DFT results

We ran r2SCAN on CaRu₂P₂ (I4/mmm, No. 139) and found that its C_V,m at 50 K is 18.5 J/(mol K), its C_V,m at 100 K is 55.5 J/(mol K), its C_V,m at 200 K is 95.5 J/(mol K), its C_V,m at 298 K is 110.0 J/(mol K), its C_V,m at 600 K is 120.5 J/(mol K) and its C_V,m at 1000 K is 123.5 J/(mol K).
We ran r2SCAN+rVV10 on WSeS (P3̄m1, No. 164) and found that its C_V,m at 50 K is 12.6 J/(mol K), its C_V,m at 100 K is 34.2 J/(mol K), its C_V,m at 200 K is 57.9 J/(mol K), its C_V,m at 298 K is 66.3 J/(mol K), its C_V,m at 600 K is 72.6 J/(mol K) and its C_V,m at 1000 K is 74.1 J/(mol K).
We ran r2SCAN+U on Ba₂CrTaO₆ (Fm3̄m, No. 225) and found that its C_V,m at 50 K is 32 J/(mol K), its C_V,m at 100 K is 87 J/(mol K), its C_V,m at 200 K is 163 J/(mol K), its C_V,m at 298 K is 200 J/(mol K), its C_V,m at 600 K is 234 J/(mol K) and its C_V,m at 1000 K is 244 J/(mol K).
We ran r2SCAN+U+rVV10 on Cs₃Mo₂Br₉ (P6₃/mmc, No. 194) and found that its C_V,m at 50 K is 196 J/(mol K), its C_V,m at 100 K is 283 J/(mol K), its C_V,m at 200 K is 329 J/(mol K), its C_V,m at 298 K is 339 J/(mol K), its C_V,m at 600 K is 347 J/(mol K) and its C_V,m at 1000 K is 349 J/(mol K).
We ran r2SCAN+rVV10 on KHo₂CuSe₄ (Cmcm, No. 63) and found that its C_V,m at 50 K is 80.8 J/(mol K), its C_V,m at 100 K is 148.8 J/(mol K), its C_V,m at 200 K is 184.0 J/(mol K), its C_V,m at 298 K is 192.8 J/(mol K), its C_V,m at 600 K is 197.6 J/(mol K) and its C_V,m at 1000 K is 199.2 J/(mol K).
When InAlS₃ (Cmc2₁, No. 36) is calculated with r2SCAN+rVV10, the C_V,m at 50 K is 25.5 J/(mol K), the C_V,m at 100 K is 59.0 J/(mol K), the C_V,m at 200 K is 97.0 J/(mol K), the C_V,m at 298 K is 110.5 J/(mol K), the C_V,m at 600 K is 121.0 J/(mol K) and the C_V,m at 1000 K is 123.5 J/(mol K).
We ran r2SCAN on Cu₂HgO₄ (I4₁/a, No. 88) and found that its C_V,m at 50 K is 27.3 J/(mol K), its C_V,m at 100 K is 61.6 J/(mol K), its C_V,m at 200 K is 108.5 J/(mol K), its C_V,m at 298 K is 135.1 J/(mol K), its C_V,m at 600 K is 162.4 J/(mol K) and its C_V,m at 1000 K is 170.1 J/(mol K).
When GeSbF₅ (P1, No. 1) is calculated with r2SCAN+rVV10, the C_V,m at 50 K is 49.0 J/(mol K), the C_V,m at 100 K is 92.4 J/(mol K), the C_V,m at 200 K is 135.1 J/(mol K), the C_V,m at 298 K is 152.6 J/(mol K), the C_V,m at 600 K is 168.0 J/(mol K) and the C_V,m at 1000 K is 172.2 J/(mol K).
When MnGa₂Se₂S₂ (P1, No. 1) is calculated with r2SCAN, the C_V,m at 50 K is 49.7 J/(mol K), the C_V,m at 100 K is 100.1 J/(mol K), the C_V,m at 200 K is 146.3 J/(mol K), the C_V,m at 298 K is 160.3 J/(mol K), the C_V,m at 600 K is 170.8 J/(mol K) and the C_V,m at 1000 K is 172.9 J/(mol K).
We ran r2SCAN+rVV10 on BiSbTe₂S (R3m, No. 160) and found that its C_V,m at 50 K is 65.5 J/(mol K), its C_V,m at 100 K is 101.5 J/(mol K), its C_V,m at 200 K is 118.0 J/(mol K), its C_V,m at 298 K is 121.5 J/(mol K), its C_V,m at 600 K is 124.0 J/(mol K) and its C_V,m at 1000 K is 124.5 J/(mol K).
We ran r2SCAN+U on goethite (FeO(OH)) and found that its C_V,m at 50 K is 4.8 J/(mol K), its C_V,m at 100 K is 19.6 J/(mol K), its C_V,m at 200 K is 46.4 J/(mol K), its C_V,m at 298 K is 62.0 J/(mol K), its C_V,m at 600 K is 81.2 J/(mol K) and its C_V,m at 1000 K is 88.8 J/(mol K). Experiment gives it a heat capacity of 73.88 J/(mol K) (powder, 296 K, Debye-Einstein fit to the calorimetric data of Majzlan et al.).
When AgSO₄·H₂O (P1̄, No. 2) is calculated with r2SCAN+rVV10, the C_V,m at 50 K is 30.6 J/(mol K), the C_V,m at 100 K is 62.1 J/(mol K), the C_V,m at 200 K is 103.5 J/(mol K), the C_V,m at 298 K is 131.4 J/(mol K), the C_V,m at 600 K is 175.5 J/(mol K) and the C_V,m at 1000 K is 197.1 J/(mol K).
We ran r2SCAN on YMoN₃ (C2/c, No. 15) and found that its C_V,m at 50 K is 15.0 J/(mol K), its C_V,m at 100 K is 40.0 J/(mol K), its C_V,m at 200 K is 73.5 J/(mol K), its C_V,m at 298 K is 91.5 J/(mol K), its C_V,m at 600 K is 113.0 J/(mol K) and its C_V,m at 1000 K is 120.0 J/(mol K).
When In7GaP8 (F-43m) is calculated with r2SCAN+rVV10, the C_V,m at 50 K is 112 J/(mol K), the C_V,m at 100 K is 208 J/(mol K), the C_V,m at 200 K is 318 J/(mol K), the C_V,m at 298 K is 358 J/(mol K), the C_V,m at 600 K is 389 J/(mol K) and the C_V,m at 1000 K is 395 J/(mol K).
We ran r2SCAN+rVV10 on MnAs2S4 (C2/m) and found that its C_V,m at 50 K is 45.5 J/(mol K), its C_V,m at 100 K is 99.4 J/(mol K), its C_V,m at 200 K is 147.0 J/(mol K), its C_V,m at 298 K is 161.0 J/(mol K), its C_V,m at 600 K is 170.8 J/(mol K) and its C_V,m at 1000 K is 173.6 J/(mol K).
When Na3Co(NO2)6 (R-3) is calculated with r2SCAN+U, the C_V,m at 50 K is 81 J/(mol K), the C_V,m at 100 K is 194 J/(mol K), the C_V,m at 200 K is 308 J/(mol K), the C_V,m at 298 K is 365 J/(mol K), the C_V,m at 600 K is 460 J/(mol K) and the C_V,m at 1000 K is 508 J/(mol K).